calcite LuBO3 [R-3c] / HSE06@PBE / calculated minimum direct band gap 7.491 eV
rhombohedral CdCO3 [R-3c], using the ZnCO3 cell parameters / PBE / calculated minimum direct band gap 4.466 eV
AgBiS2 [R-3m] / GLLB-SC / calculated minimum direct band gap 1.953 eV
w-BN [P63mc], at 16 GPa / GW (G0W0@PBE) / calculated minimum direct band gap 10.47 eV; vs experiment: BN (hexagonal (layered), P63/mmc): smallest direct gap = 6.42 eV (film, 300 K, photocurrent excitation spectroscopy)
trigonal Al2PSb [P3m1], -3% (0001) biaxial strain / PBEsol / calculated minimum direct band gap 0.352 eV
rhombohedral RbO3Cl [R3m] / HSE06 / calculated minimum direct band gap 6.851 eV
B4 MgSe, pressurized to 6 GPa / HSE06@PBE / calculated minimum direct band gap 3.996 eV; vs experiment: MgSe (zinc blende, F-43m) at ambient pressure: band gap = 4.05 eV (300 K)
rock-salt MgO, (110) surface plane, t_film = 15.0 Å / PBE0@PBE / calculated minimum direct band gap 4.396 eV; vs experiment: bulk MgO (magnesia, Fm-3m): band gap = 7.8 eV
SnZnO2 [P4mm], at 4 GPa / r2SCAN / calculated minimum direct band gap 1.329 eV
trigonal CdHgSTe [P3m1], (11-20) surface plane, t_film = 8.7 Å / HSE06 / calculated minimum direct band gap 1.834 eV
zinc-blende GaAs [F-43m], -1.5% [001] uniaxial strain / PBE0 / calculated minimum direct band gap 1.896 eV; vs experiment: unstrained GaAs (F-43m): band gap = 1.42 eV (300 K, bulk)
cubic CdS [F-43m], (001) biaxial strain, ε_∥ = -3.6%, ε_⊥ = 0 / GW (G0W0@PBE) / calculated minimum direct band gap 2.075 eV; vs experiment: unstrained CdS (zincblende, F-43m): band gap = 2.4 eV (300 K, direct)
CdHgS2 [P3m1], at 4 GPa / PBEsol / calculated minimum direct band gap 0.202 eV
tetragonal Ga2PAs [P-4m2], using the In2PAs cell parameters / B3LYP / calculated minimum direct band gap 0.467 eV; vs experiment: GaP0.5As0.5 (alloy, F-43m): smallest direct gap = 2.04 eV (polycrystal, 1e+17 carriers per cm³, 300 K, electroreflectance)
InGa2AlAs4 [I-42m] / HSE06@PBE / calculated minimum direct band gap 1.232 eV
tetragonal NaLaTi2O6 [I-42m], -2.25% [001] uniaxial strain / PBE / calculated minimum direct band gap 1.997 eV